{"formula": "zinc-blende BP", "case": "-0.8% uniaxial strain parallel to [001]", "measured": "unstrained BP (F-43m): volume = 11.77 Å³/atom (diffraction)", "xc": "DFT-PBEsol", "volume [Å³/atom]": 11.5}